DFT results

With r2SCAN+rVV10, we obtain for BaCa3Te4 in P63/mmc (remark: without LO-TO splitting) a top zone-centre optical mode of 219 1/cm.
With r2SCANh, we obtain for trigonal Li2Ti4O9 in P-3c1, trigonal (remark: without LO-TO splitting) a top zone-centre optical mode of 866 1/cm.
With HSE06+D3, we obtain for hexagonal GaTe in P63/mmc (remark: without LO-TO splitting) a top zone-centre optical mode of 289 1/cm. In the lab, GaTe (P63/mmc) shows a highest zone-centre phonon of 287.3 cm⁻¹ (film, 9 nm, Raman).
With r2SCAN+rVV10, we obtain for tetragonal CdBeTe2 in P-4m2, tetragonal (remark: without LO-TO splitting) a top zone-centre optical mode of 445 1/cm.